Calculated properties

## HfO2 (Pca21), Ir on Hf's site
HSE06 results
transition level above valence band (0/-1): 2.52 eV
transition level below conduction band (0/-1): 3.56 eV
transition level above valence band (-1/-3): 4.11 eV
transition level below conduction band (-1/-3): 1.98 eV

## SrCa2Pt8Pd (C2/m, monoclinic), Pd_Pt⁰ (7-fold site), 36-atom simulation cell
PBEsol results
density of states within about 0.4 eV of the Fermi level: 0.607 states/eV per atom

## TiNiGe (Pnma, orthorhombic), Ge interstitial migration, path: the easiest that leads in all three directions
r2SCAN on a learned potential's paths results
migration barrier in all three directions: 1.05 eV

## Cs2AuBr (P4/mmm, tetragonal)
r2SCAN+rVV10 results
electron mass (in the ab plane): 0.43 m_e
electron mass (along c): 0.38 m_e

## ordered In0.5Ga0.5N (110) (I-42d, tetragonal), outermost layer N, subsurface InGa, from the bulk band edges
HSE06 results
surface electron affinity: 4.54 eV

## Ga2AlP3 (Cc, monoclinic), V_Al⁰, 48-atom simulation cell
r²SCAN results
remark: doubtful: the moment doesn't fit the electron count, so bands are partly filled on this k-mesh
net spin moment of the cell: 2.001 μB
largest spin moment on one atom: 0.383 μB

## manganese silicon nitride (P63/mmc, hexagonal)
rMS-RPBEl results
remark: not the ground state
density of states within about 0.2 eV of the Fermi level: 0.125 states/eV per atom
spin polarisation near the Fermi level: 77.05 %
largest spin moment on one atom: 2.831 μB

## SnTe3 (P4/mmm, tetragonal)
HSE06 results
remark: doubtful
lowest optical phonon at the zone centre (negative if imaginary): 24.83 cm⁻¹

## Rb6Te2O9 (C2/c)
r²SCAN results
electron mass (along b): 0.80 m_e
electron mass (at 18° from the normal to the bc plane): 0.83 m_e
electron mass (at 18° from c): 0.90 m_e

## NiV2F12 (P-1, triclinic)
r2SCAN+U+rVV10 results
magnetisation: 0.13 T

## TiAl3 (Pmmm)
EAM (force field) results
remark: doubtful: it relaxed to a cell whose proportions differ from the given one's by over 8%
volume: 17.1 Å³ per atom

## InSbO3 (Pnma, orthorhombic)
r2SCAN+rVV10 results
change of the mean refractive index with pressure: 0.88 10⁻³ per GPa
largest stress-optic coefficient: 3.33 per TPa
largest acousto-optic figure of merit for longitudinal sound: 0.53 10⁻¹⁵ s³/kg
largest Brillouin figure n⁷p²/ρv: 39.0 10⁻⁹ m² s/kg

## Ta5Ru6Zn (Cmmm, orthorhombic)
r²SCAN results
states at the Fermi level: 0.83 per eV per atom

## PdCu6Au5 (Immm, orthorhombic)
r²SCAN results
elastic constant (C11): 216 GPa
elastic constant (C12): 144 GPa
elastic constant (C13): 140 GPa
elastic constant (C22): 179 GPa
elastic constant (C23): 144 GPa
elastic constant (C33): 215 GPa

## magnesium difluoride (Imma, orthorhombic)
r²SCAN results
electron density of states mass: 0.67 m_e
effective density of conduction states at 300 K: 1.4e+19 per cm³
distance to the next conduction band: 4.63 eV
hole mass: 10 m_e
hole density of states mass: 18 m_e
effective density of valence states at 300 K: 1.8e+21 per cm³

## Pd4Al3Ge (R3, rhombohedral)
r²SCAN results
absorption of a small sphere in water (400 to 700 nm): 14 μm²/μm³
absorption of a small sphere in water (700 to 1350 nm): 4.4 μm²/μm³

## Cs2RbSnSb2 (Ibam, orthorhombic)
r2SCAN+rVV10 results
colour CIELAB (L*): 63
colour CIELAB (a*): -5
colour CIELAB (b*): -7
colour CIELAB (C*): 8

## MgRh4 (I4/m, tetragonal)
r²SCAN results
field gradient Vzz (Mg): 0.19 ×10²¹ V/m²
field gradient's asymmetry (Mg): 0.00
quadrupole coupling size (Mg): 0.915 MHz
highest NQR line (Mg): 0.275 MHz
field gradient Vzz (Rh): -2.54 ×10²¹ V/m²
field gradient's asymmetry (Rh): 0.82

## YNi2Al5 (Immm, orthorhombic)
r²SCAN results
resistivity times mean free path along worst axis: 16.1 ×10⁻¹⁶ Ω m²

## Cr2Co9Ni (P4/mmm, tetragonal)
r2SCAN+SOC results
spin magnetisation: 0.73 T

## YbSnF6 (R-3)
r²SCAN results
resistivity times mean free path along worst axis: 114 ×10⁻¹⁶ Ω m²

## C2H6N10O2 (P-1), at 3 GPa
HSE06+D3 results
lattice constant a: 4.654 Å
lattice constant b: 5.705 Å
lattice constant c: 6.497 Å
density: 2.100 g/cm³
mean distance to the nearest neighbour: 1.205 Å
shortest distance from C to its first shell of neighbours: 1.326 Å
expt.: C2H6N10O2 (P-1): a = 4.751, b = 5.91, c = 6.702 Å (single crystal, 298 K, single-crystal X-ray diffraction, on the paper's own axes)

## Cs2PdC2 (P-3m1, trigonal)
r²SCAN results
mean phonon frequency (Cs): 53 cm-1
mean phonon frequency (Pd): 121 cm-1
mean phonon frequency (C): 602 cm-1

## Sc6Pd5 (Cmmm)
r²SCAN results
states at the Fermi level: 0.57 per eV per atom

## Mg2InBi (P4/mmm, tetragonal), Sn_Bi, 1/8 substitution
HSE06 results
density of states within about 0.4 eV of the Fermi level: 0.335 states/eV per atom

## Cs2TlZn3F12 (R-3m)
r²SCAN results
remark: metallic, and in good metals electrons carry most of the heat
bulk over shear modulus: 2.03
longitudinal sound speed: 4.08 km/s
transverse sound speed: 2.22 km/s
mean sound speed: 2.48 km/s
Debye temperature: 291 K
minimum lattice thermal conductivity: 0.74 W/(m K)

## InGaZnO4 (P2/m), W on In's site, an ordered alloy
HSE06 results
remark: shallow levels aren't counted
lowest stable charge: 1 e

## Ba4ZnSi3 (Pmm2)
r²SCAN results
elastic constant (C44): 15.7 GPa
elastic constant (C55): 10.6 GPa
elastic constant (C66): 31.2 GPa

## KNaCmTaO5 (P4/nmm, tetragonal)
r²SCAN results
sizes of spin moments (with spin-orbit coupling, Cm): 6.34 μB

## ZnBe2Te3 (Cc), at 600 K
r²SCAN results
lattice thermal conductivity within one 100 nm grain (a): 4.2 W/(m K)
lattice thermal conductivity within one 100 nm grain (b): 3.7 W/(m K)
lattice thermal conductivity within one 100 nm grain (c): 4.3 W/(m K)

## Ca3Ni4As4 (Pmmm, orthorhombic)
r²SCAN results
calculated band gap: 0.00 eV

## PbCdZnCl6 (P-31c, trigonal)
r2SCAN+rVV10 results
band centre from the valence band top (filled shells, Zn 3d): -5.37 eV
electrons per atom (filled shells, Cl 3p): 5.6
band centre from the valence band top (filled shells, Cl 3p): -1.93 eV